First-principles data

Q: What does r2SCAN+U ΔSCF, scaled to measurement give for YAlBr₆ (P1̄, no. 2)?
A: The est. first 4f-to-5d transition energy of Ce(III) in absorption is 3.29 eV.

Task: estimate the PBEsol ΔSCF, scaled to measurement result for CaZn(CO₃)₂ (P4̄n2, no. 118).
Answer: est. first 4f-to-5d transition energy of Ce(III) in absorption 3.28 eV